DFT results

* Ba2SrYO4 (space group P2/m, #10): DFT-r2SCAN (remark: metallic, and in good metals electrons carry most of the heat) B/G 1.77, longitudinal sound velocity 5.34 km/s, shear wave velocity 3.03 km/s, average speed of sound 3.37 km/s, θD 384 K, κ_min 0.93 W/(m·K)
* Y3Ir2AgIn3 (space group P-62m, #189), 4 GPa: revTPSS V/N 20.5 A^3/atom
* tetragonal silicon disulfide (space group I-42d, #122): DFT (LDA) calculated widest gap in the density of states around EF 3.249 eV, calculated E_gap (HOMO-LUMO) 3.249 eV
* SnBi2PbO6 (space group R3, #146): DFT-HSE06 calculated direct band gap 3.013 eV
* C38H22Br2N2O6Zn (space group P-1, #2): r2SCAN+rVV10 closest H–C contact distance 1.08 Å, closest C–O contact distance 1.23 Å, closest N–C contact distance 1.34 Å, nearest-neighbour spacing d(C–C) 1.37 Å, closest C–Br contact distance 1.90 Å, closest Zn–O contact distance 2.04 Å
* HfPdAs (space group P-62m): DFT-r2SCAN Vzz at the Hf nucleus -10.6 ×10²¹ V/m², (Vxx − Vyy)/Vzz at the Hf site 0.01, absolute value of the nuclear quadrupole coupling constant of hafnium 863 MHz, highest-frequency Hf NQR line 185 MHz
* ordered Mg0.8Zn0.2O (space group R3m, #160): SevenNet-l3i5 (machine-learned potential) B0 118 GPa
* titanium orthosilicate (TiSiO4), slab model of the (010) surface, approximately 9 Å thick, indexed in the ordered unit cell, with Se on the outermost O sites: DFT-PBEsol net magnetization 0.04 μB per atom
* InGa2NAs2 (space group Imm2, #44): DFT-PBEsol lowest optical phonon frequency at Γ (imaginary shown as negative) 54.14 cm-1
* ThTeF2 (space group Pmmn, #59), -2.4% axial strain in the [001] direction: DFT-r2SCAN lowest optical phonon frequency at Γ (imaginary shown as negative) 65.56 cm-1
* ordered Mg2IrGe0.5Si0.5 (space group P-6m2, #187): DFT-r2SCAN per-atom electron population of the occupied Si(3p) states 3.4, occupied Si 3p band center relative to the Fermi level -3.66 eV
* CaLa2Cd3 (space group P4/mmm): HISS V/N 30.4 A^3/atom
* Ga7As4Sb3 (space group R3m), at 8 GPa: HISS calculated direct band gap 0.990 eV
* magnesium chromate (MgCrO4) (space group C2/m, #12): DFT-r2SCAN CBM effective mass 6.60 mₑ
* Pb7SnTe8(1 1 0) (space group Fm-3m, #225), terminated by a half layer of Pb4Te4, with Pb3SnTe4 beneath, from the bulk band edges: DFT-HSE06 surface ionization potential (IP) 4.41 eV
* B1 tantalum monocarbide: optB88-vdW aggregate shear modulus 217 GPa, effective isotropic Young modulus Y 533 GPa, isotropic Poisson's ratio 0.228, elastic tensor component C11 724 GPa, elastic tensor component C12 127 GPa, elastic tensor component C13 127 GPa; vs measured: shear modulus 220 GPa (B1, 300 K), Young's modulus 560 GPa, Poisson's ratio 0.24 (experiment of Brown et al. 1966), C11 595 GPa (B1, single crystal, ultrasonics), C12 150 GPa (B1, single crystal, neutron data)